First-principles data

Rb2TeS2 [Pmmn]
functional: HSE06
calculated direct band gap: 1.94 eV

Ba3PbSe4 [Pm-3m]
functional: WC
conduction-band effective mass: 0.18 m_e

Sr2ZrSnO6 [P4/m]
functional: LAK
conduction-band effective mass: 0.46 m_e

HfTi2O3 [P-62m]
functional: r²SCAN
formation energy from the elements: -2.78 eV/atom

TaNbC2 [P-6m2], (11-20) surface, 6.1 Å film
functional: PBEsol
mean density of states in a window of roughly ±0.2 eV centred on E_F: 0.413 states/eV per atom

HfZrS2Te2 [Pm], 2D form, 2 layers
functional: PBE+D3(BJ)
energy of cleavage: 0.46 J m-2

rock-salt NaF [Fm-3m]
functional: r²SCAN
ρ: 2.88 g cm⁻³
cohesive energy of the solid: 3.93 eV/atom
measured: density = 2.78 g/cm³ (villiaumite), cohesive energy = 181.9 kcal/mol

aluminum vanadate [Pc]
functional: the Bethe-Salpeter equation (on r2SCAN's bands)
BSE-calculated electron–hole binding energy of the lowest-lying spin-singlet exciton: 0.338 eV
energy of the lowest singlet exciton relative to the lowest triplet: 14.3 meV

InSn2Br5 [I4/mcm]
functional: r²SCAN
formation energy from the elements: -0.81 eV/atom

FeRuO4 [Cmmm]
functional: r2SCAN+U
mean atomic volume: 10.5 Å^3/atom

K2PdC2 [P-3m1]
functional: GLLB-SC
conduction-band effective mass: 0.47 m_e

silicon carbide [Imm2], carbon-site nitrogen, under -3% of biaxial strain in the (110) plane, 6.25% N
functional: PBEsol
a: 2.990 angstrom
unit-cell edge length b: 3.109 angstrom
lattice constant c: 4.228 angstrom
mean dopant–neighbour distance over the 4 closest atoms: 1.877 angstrom
volume change per atom: -0.160 %

(010)-oriented monoclinic sodium hydroxide surface, 10.1 Å film
functional: MS2
calculated direct band gap: 3.060 eV

K2Ca3Ge8 [Pm]
functional: r²SCAN
ρ: 3.67 g cm⁻³
energy above the lowest-energy combination of other phases: 90 meV per atom
cohesive energy of the solid: 3.39 eV/atom

BaNiH3 [Pm-3m]
functional: r²SCAN
ρ: 5.87 g cm⁻³
cohesive energy of the solid: 3.10 eV/atom
electronic DOS g(E_F): 0.228 per eV per atom

rock-salt calcium sulfide, +2% uniaxial strain along [001]
functional: PBE+D4
remark: doubtful
conduction-band effective mass: 0.42 m_e

TiTaB4 [Pmma]
functional: r²SCAN
ρ: 8.54 g cm⁻³
energy above the lowest-energy combination of other phases: 8 meV per atom
cohesive energy of the solid: 7.17 eV/atom
electronic DOS g(E_F): 0.22 per eV per atom

Fr2AgBi [Cmcm]
functional: r2SCANh
calculated band-gap energy: 1.07 eV

Mn3Cr2O8 [P1]
functional: r²SCAN
net magnetization: 0.38 μB/atom

lithium nickel oxide [C2/m]
functional: r2SCAN+U
mean atomic volume: 8.4 Å^3/atom

MoSSe [P-3m1], sheet, 3 layers
functional: PBE+D3(BJ)
energy of cleavage: 0.56 J m-2

SmBiTe [P4/nmm]
functional: PBEsol
energy to promote an f electron to empty band states (Hubbard-I limit): 6.5 eV

trigonal magnesium arsenide
functional: PBEsol
formation energy from the elements: -0.61 eV/atom
measured: Mg3As2 (phase not stated): formation enthalpy = -371.5 kJ/mol (298 K)

NaCl-type ThGe
functional: PBEsol
room-temperature resistivity: 28.7 micro-ohm cm

Sr2AuP [R-3m]
functional: r²SCAN
mean atomic volume: 31.5 Å^3/atom

LaCu3S3 [Cmcm]
functional: PBE
ρ: 5.56 g cm⁻³
energy above the lowest-energy combination of other phases: 35 meV per atom
cohesive energy of the solid: 4.30 eV/atom

potassium tetrachloropalladate(II) [P4/mmm]
functional: PBE
calculated band-gap energy: 1.48 eV
measured: optical gap = 1.83 eV (single crystal, 8 K, optical absorption)

Au5Hg2P6 [C2/m]
functional: r2SCAN+rVV10
mean atomic volume: 20.0 Å^3/atom

CsCuFeF6 [C2/m]
functional: r2SCAN+U
ρ: 4.32 g cm⁻³

LaCuMgTe3 [Cmcm]
functional: r2SCAN+rVV10
bulk elastic modulus: 54 GPa

Ti5Ge3 [P63/mcm]
functional: r2SCAN with the coupling to phonons
γ (r2SCAN): 11.63 mJ/(mol K²)

PaRu3C [Pm-3m]
functional: r²SCAN
ρ: 12.65 g cm⁻³
energy above the lowest-energy combination of other phases: 112 meV per atom
cohesive energy of the solid: 6.91 eV/atom
electronic DOS g(E_F): 0.55 per eV per atom